As measured, VCl3 (R-3) has a band gap of 2.08 eV (film, 1 layer, 4.3 K, scanning tunnelling spectroscopy). B3LYP predicts that rhombohedral VCl₃ (space group R3̄, rhombohedral) has a theoretical E_g^dir of 2.93 eV. r2SCAN+rVV10 gives monoclinic Tl₃Pm₂TbTe₆ (space group C2/m, monoclinic) (remark: 4f levels left out) a formation energy relative to the convex hull of 1 meV atom⁻¹, a density of 7.22 g/cm³ and a formation energy E_f calculated with spin–orbit coupling (SOC) of -1.212 eV/atom. DFT (r2SCAN) gives MoCrRh4 (space group Amm2) a resistivity–mean free path product along the worst axis of 23.9 ×10⁻¹⁶ Ω m². DFT (r2SCAN) predicts that tetragonal SrLaSn₆ (space group P4/mmm, tetragonal) has a density of states at the Fermi energy including spin-orbit interaction of 0.52 per eV per atom. r2SCAN+rVV10 gives C10H15N3O4 (space group Pc) a theoretical E_g^dir of 2.15 eV. PBEsol+U gives monoclinic Pd₂OF₃ (space group Pm, monoclinic) (remark: signs depend on the cell's orientation) a piezoelectric matrix element e31 (stress-charge form) of -0.10 C/m², a piezoelectric matrix element e32 (stress-charge form) of 0.00 C/m², a piezoelectric matrix element e33 (stress-charge form) of 0.02 C/m² and a piezoelectric matrix element e35 (stress-charge form) of 0.14 C/m². hybrid DFT (HSE06) predicts that rhombohedral GaAl₆P₇ (space group R3m, rhombohedral) (on the lattice of GaAl6As7) has a theoretical energy band gap of 2.4 eV. r2SCAN+rVV10 gives monolayer HfS₂ stacked on monolayer MoTe₂ an adhesion energy of 15.7 meV/Å², an interlayer distance d of 3.59 Å and an interface dipole barrier of 0.157 eV. r2SCAN+rVV10 predicts that triclinic RbPaCl₁₄ (space group P1, triclinic) has a theoretical energy band gap of 0.6 eV. optPBE-vdW gives monoclinic HgCN₂ (space group P2₁/c, monoclinic) a theoretical energy band gap of 1.7 eV. DFT (r2SCAN) predicts that α-Sn₂P₂O₇ (space group P2₁/c, monoclinic) has a V_avg (vs. Li, lower cutoff 1.5 V) of 2.59 V, a lithium storage capacity with a lower cutoff voltage of 1.5 V of 342 mAh/g, a volume expansion on discharge to 1.5 V vs. Li metal of 23 % and a share of the capacity that could be charge-compensated by complete reduction of tin of 76 %. DFT (r2SCAN) predicts that tetragonal BiCu₂O₄ (space group I4₁/a, tetragonal) has a Pugh's ductility index (B/G) of 3.25, a compressional wave velocity of 5.20 km/s, a transverse acoustic velocity of 2.43 km/s, an average sound speed v_avg of 2.74 km/s, a Debye temperature θ_D of 360 K and a minimum lattice contribution to the thermal conductivity of 1.1 W/(m·K). r2SCAN with spin–orbit coupling gives hexagonal PrCuSn (space group P6₃/mmc, hexagonal) (remark: The undoped crystal's own electrons and holes change the coefficient by 10 μV/K or more up to 10²¹ per cm³ at 300 K, up to 10²¹ at 600 K and up to 10²¹ at 900 K, and the second set's often at heavier doping and lower temperature too. Those values, of which some even have their sign reversed, hang on the overlap, and on giving electrons and holes the same relaxation time. r2SCAN can close a real gap. In the DFT code and without spin-orbit coupling, HSE06 gives these bands no gap) an intrinsic σ/τ along the a axis at 300 K of 170 ×10¹⁸ per Ω m s, an intrinsic σ/τ along the a axis at 600 K of 170 ×10¹⁸ per Ω m s, an intrinsic σ/τ along the a axis at 900 K of 170 ×10¹⁸ per Ω m s, a σ_cc/τ at zero doping and T = 300 K of 58 ×10¹⁸ per Ω m s, a σ_cc/τ at zero doping and T = 600 K of 61 ×10¹⁸ per Ω m s and a σ_cc/τ at zero doping and T = 900 K of 69 ×10¹⁸ per Ω m s. hybrid DFT (HSE06) predicts that monoclinic SrAgBiS₃ (space group P2₁/m, monoclinic) has a theoretical E_g^dir of 2.01 eV, a bandgap calculated with spin–orbit coupling (SOC) of 1.30 eV and a theoretical minimum direct band gap with spin-orbit coupling of 1.36 eV. r2SCAN+U+rVV10 predicts that NiF3 (space group C2/m) has an effective mass of holes at 8° to the c-axis of 8.3 m0, an effective hole mass along a direction tilted 8° from the normal to the b–c plane of 31 m0 and a hole effective mass along the b axis of 44 m0. r2SCAN+rVV10 gives cubic Cs₂ZrCl₆ (space group Fm3̄m, cubic) a cesium electric field gradient (V_zz) of 0.00 ×10²¹ V/m², a zirconium electric field gradient (V_zz) of 0.00 ×10²¹ V/m², a chlorine electric field gradient (V_zz) of 4.35 ×10²¹ V/m², a (V_xx − V_yy)/V_zz at the Cl site of 0.00, an unsigned quadrupole coupling constant (QCC) of Cl of 8.59 MHz and a max. NQR freq. (Cl) of 4.30 MHz. r2SCAN+rVV10 predicts that monoclinic BaCaBr₄ (space group P2/c, monoclinic) has an unsigned quadrupole coupling constant (QCC) of Ca of 1.10 MHz and a max. NQR freq. (Ca) of 0.211 MHz. r2SCAN+DMFT at 600 K with a fixed double counting predicts that FePdSb4 (space group P21/c) (double counting: fixed, bands: r2scan, kelvin: 600) has a proportion of states on the magnetic ions at the poorer edge of the DMFT band gap, defined as 0 if the gap is absent or set by a broad band of 0.00 %. r2SCAN+U+rVV10 predicts that monoclinic KCuMoCl₆ (space group C2/c, monoclinic) has a maximum local spin magnetic moment μ_spin within a sphere of 2.08 μB. HSE06 with spin–orbit coupling predicts that electrons in monoclinic Cu2GeS3 (space group Cc) has a thermoelectric power (TEP) at 900 K with doping of 1e+18 per cubic centimetre of -525 uV/K, a thermoelectric power (TEP) at 900 K with doping of 1e+19 per cubic centimetre of -337 uV/K, a thermoelectric power (TEP) at 900 K with doping of 1e+20 per cubic centimetre of -197 uV/K and a thermoelectric power (TEP) at 900 K with doping of 1e+21 per cubic centimetre of -95 uV/K. DFT (r2SCAN) predicts that trigonal LaAlTeO₆ (space group P3̄1c, trigonal) has a splitting of the top two valence bands of 0.00 eV. DFT (r2SCAN) predicts that Cu3AsSe3S (space group R3m) (at 4 GPa) (remark: doubtful) has a lowest zone-center optical phonon frequency (negative if imaginary) of 59.02 cm-1. v2-sregTM gives orthorhombic Fe₅Pt (space group Cmmm, orthorhombic) a mean density of states in a window of roughly ±0.2 eV centred on E_F of 0.545 states/eV per atom, a near-E_F spin polarization of -49.12 % and a largest local spin magnetic moment μ_spin of 2.742 μB. r2SCAN with spin–orbit coupling gives holes in TlNdS2 (space group R-3m) a thermoelectric power (TEP) at 600 K with doping of 1e+18 per cubic centimetre of 459 uV/K, a thermoelectric power (TEP) at 600 K with doping of 1e+19 per cubic centimetre of 266 uV/K and a thermoelectric power (TEP) at 600 K with doping of 1e+20 per cubic centimetre of 106 uV/K.